Q: What unit cell volume has been measured for AgCl (Fm-3m, Z = 4, single crystal)?
A: 167.6 Å³, or 20.96 Å³ per atom.

Q: What unit cell volume has been measured for AgAsPbS3 (P21/c, 24 atoms per cell, diffraction)?
A: 549.6 Å³, or 22.90 Å³ per atom.

Task: give the experimental result for Sc2W3O12 (Pbcn, 68 atoms per cell, 50 K, diffraction).
Answer: unit cell volume 1237 Å³, or 18.19 Å³ per atom

Q: What unit cell volume has been measured for EuTiO3 (Pm-3m, 5 atoms per cell, 295 K, laboratory powder XRD)?
A: 59.69 Å³, or 11.94 Å³ per atom.

Q: What unit cell volume has been measured for BiTeI (CdI2 type (C6), P3m1, 3 atoms per cell)?
A: 109.9 Å³, or 36.63 Å³ per atom.

Task: give the experimental result for AgCrSe2 (R3m, hexagonal axes, 12 atoms per cell, powder X-ray diffraction).
Answer: unit cell volume 248.9 Å³, or 20.74 Å³ per atom

Task: give the experimental result for GaAs (zinc blende, F-43m, Z = 4, 300 K).
Answer: unit cell volume 180.7 Å³, or 22.59 Å³ per atom

Q: What unit cell volume has been measured for Cs3Bi (Fm-3m, 16 atoms per cell, powder, X-ray diffraction)?
A: 807 Å³, or 50.43 Å³ per atom.

Task: give the experimental result for FePO4 (P3121, 18 atoms per cell, 293 K, diffraction).
Answer: unit cell volume 245.9 Å³, or 13.66 Å³ per atom

Task: give the experimental result for CoS (NiAs type, P63/mmc, 4 atoms per cell, 298 K).
Answer: unit cell volume 51.14 Å³, or 12.78 Å³ per atom

Task: give the experimental result for Li2SiF6 (trigonal, P321, Z = 3, X-ray diffraction).
Answer: unit cell volume 266.7 Å³, or 9.88 Å³ per atom

Q: What unit cell volume has been measured for CaPd3O4 (cubic NaPt3O4 type, Pm-3n, Z = 2, powder, diffraction)?
A: 189.8 Å³, or 11.86 Å³ per atom.

Q: What unit cell volume has been measured for Ni2Si (θ (Ni2In type), P63/mmc, Z = 2)?
A: 61.31 Å³, or 10.22 Å³ per atom.

Q: What unit cell volume has been measured for SrTeO3 (C2/c, Z = 32, diffraction)?
A: 2933 Å³, or 18.33 Å³ per atom.

Task: give the experimental result for MgSiO3 (P21/c, Z = 8, diffraction).
Answer: unit cell volume 418.1 Å³, or 10.45 Å³ per atom

Task: give the experimental result for Hg2C2N2O (Pnma, 28 atoms per cell, diffraction).
Answer: unit cell volume 516.5 Å³, or 18.45 Å³ per atom

Q: What unit cell volume has been measured for Ti2Ni (Fd-3m, 96 atoms per cell, X-ray and neutron powder diffraction)?
A: 1450 Å³, or 15.11 Å³ per atom.

Q: What unit cell volume has been measured for Hf5Si3 (D8_8, P63/mcm, Z = 2, possibly stabilised by C, N, O or B impurities)?
A: 299.4 Å³, or 18.71 Å³ per atom.

Q: What unit cell volume has been measured for Mo6Co6C (eta (filled Ti2Ni type), Fd-3m, Z = 8)?
A: 1294 Å³, or 12.44 Å³ per atom.

Q: What unit cell volume has been measured for C8H12Br2Se (C2/c, 92 atoms per cell, 100 K, diffraction)?
A: 986.9 Å³, or 10.73 Å³ per atom.

Q: What unit cell volume has been measured for La2Co2Se2O3 (I4/mmm, Z = 2, 295 K, powder X-ray diffraction)?
A: 305.3 Å³, or 16.96 Å³ per atom.

Q: What unit cell volume has been measured for SbRh2 (Pnma, Z = 4, diffraction)?
A: 190.6 Å³, or 15.89 Å³ per atom.

Q: What unit cell volume has been measured for CeP2Pt4 (Pnma, Z = 4, 295 K, diffraction)?
A: 470.9 Å³, or 16.82 Å³ per atom.

Task: give the experimental result for Si (dense form, cubic, Ia-3, 16 atoms per cell).
Answer: unit cell volume 292.8 Å³, or 18.30 Å³ per atom